Calculated properties

With PET-OMAD-S (machine-learned potential), we obtain for B1 CdO a mean coefficient of linear thermal expansion at T = 300 K of 12.70 10⁻⁶/K, an overall Grueneisen parameter (T = 300 K) of 1.839, a Cp (300 K) of 45.68 J/(mol K) and an entropy at 298.15 K of 57.96 J/(mol K). When CdO (Fm-3m) is measured, the linear thermal expansion coefficient is 13.2 10⁻⁶/K (NaCl type, mean coefficient on heating, labelled alpha-1000), the heat capacity is 43.43 J/(mol K) (B1, 298 K) and the standard entropy is 54.8 J/(mol K) (monteponite, 298.15 K). With PET-OMAD-S (machine-learned potential), we obtain for zinc-blende SiGe a mean coefficient of linear thermal expansion at T = 300 K of 3.664 10⁻⁶/K, an overall Grueneisen parameter (T = 300 K) of 0.496, a Cp (300 K) of 43.30 J/(mol K) and an entropy at 298.15 K of 52.16 J/(mol K). With PET-OMAD-S (machine-learned potential), we obtain for LiKSe (P4/nmm, no. 129) a mean coefficient of linear thermal expansion at T = 300 K of 29.74 10⁻⁶/K, an overall Grueneisen parameter (T = 300 K) of 1.358, a Cp (300 K) of 72.03 J/(mol K) and an entropy at 298.15 K of 103.65 J/(mol K). Calculations on chernovite-(Y) (YAsO4) with DFT (PBEsol) yield a mean coefficient of linear thermal expansion at T = 300 K of 3.940 10⁻⁶/K, an overall Grueneisen parameter (T = 300 K) of 0.669, a Cp (300 K) of 111.60 J/(mol K) and an entropy at 298.15 K of 114.78 J/(mol K). Experimentally, it has a heat capacity of 120.75 J/(mol K) (single crystal, 298.15 K). With DFT (PBEsol), we obtain for AgCu3Mg4Sb4 (P-43m, no. 215) a mean coefficient of linear thermal expansion at T = 300 K of 15.96 10⁻⁶/K, an overall Grueneisen parameter (T = 300 K) of 1.786, a Cp (300 K) of 293.4 J/(mol K) and an entropy at 298.15 K of 426.2 J/(mol K). With PET-OMAD-S (machine-learned potential), we obtain for WCaO4 (I41/a, no. 88) a mean coefficient of linear thermal expansion at T = 300 K of 10.65 10⁻⁶/K, an overall Grueneisen parameter (T = 300 K) of 1.053, a Cp (300 K) of 115.14 J/(mol K) and an entropy at 298.15 K of 131.40 J/(mol K). Measurements on it find a linear thermal expansion coefficient of 14.1 10⁻⁶/K (scheelite, polycrystal, 298 to 1123 K, dilatometry), a Grüneisen parameter of 1.248 (tetragonal, 293 K, Hill average of measured adiabatic single-crystal elastic constants), a heat capacity of 116 J/(mol K) (scheelite, 292 to 323 K) and a standard entropy of 126.4 J/(mol K) (298.15 K, evaluated compilation). With DFT (PBEsol), we obtain for W2TaN3 (R32, no. 155) a mean coefficient of linear thermal expansion at T = 300 K of 6.091 10⁻⁶/K, an overall Grueneisen parameter (T = 300 K) of 2.197, a Cp (300 K) of 122.16 J/(mol K) and an entropy at 298.15 K of 125.88 J/(mol K). Calculations on PdS (P42/mmc) with DFT (PBEsol) yield a mean coefficient of linear thermal expansion at T = 300 K of 3.404 10⁻⁶/K, an overall Grueneisen parameter (T = 300 K) of 0.549, a Cp (300 K) of 43.78 J/(mol K) and an entropy at 298.15 K of 56.04 J/(mol K). Measurements on PdS (P42/m) find a heat capacity of 43.64 J/(mol K) (298.15 K, adiabatic) and a standard entropy of 46 J/(mol K) (298 K). Calculations on L12 Ir3Ti (Pm-3m, no. 221) with PET-OMAD-S (machine-learned potential) yield a mean coefficient of linear thermal expansion at T = 300 K of 7.821 10⁻⁶/K, an overall Grueneisen parameter (T = 300 K) of 2.484, a Cp (300 K) of 96.12 J/(mol K) and an entropy at 298.15 K of 131.80 J/(mol K). Calculations on TlHg (Pm-3m, no. 221) with PET-OMAD-S (machine-learned potential) yield a mean coefficient of linear thermal expansion at T = 300 K of 41.64 10⁻⁶/K, an overall Grueneisen parameter (T = 300 K) of 2.579, a Cp (300 K) of 54.48 J/(mol K) and an entropy at 298.15 K of 135.82 J/(mol K). Calculations on KSiH3 (P21/m, no. 11) with DFT (PBEsol) (remark: doubtful) yield a mean coefficient of linear thermal expansion at T = 300 K of 58.04 10⁻⁶/K, an overall Grueneisen parameter (T = 300 K) of 1.522, a Cp (300 K) of 78.55 J/(mol K) and an entropy at 298.15 K of 95.80 J/(mol K). With DFT (PBEsol), we obtain for Sr2BaSi6 (R-3, no. 148) a mean coefficient of linear thermal expansion at T = 300 K of 11.10 10⁻⁶/K, an overall Grueneisen parameter (T = 300 K) of 1.141, a Cp (300 K) of 207.00 J/(mol K) and an entropy at 298.15 K of 268.83 J/(mol K).